| formula | symmetry | experimental value | functional | bulk modulus in the Reuss approximation at room temperature calculated with the PBEsol functional [GPa] |
|---|---|---|---|---|
| chalcopyrite CuAlS2 | I-42d | bulk modulus = 99 GPa (300 K, X-ray diffraction under pressure) | PBEsol, Reuss's bound at 300 K | 87.9 |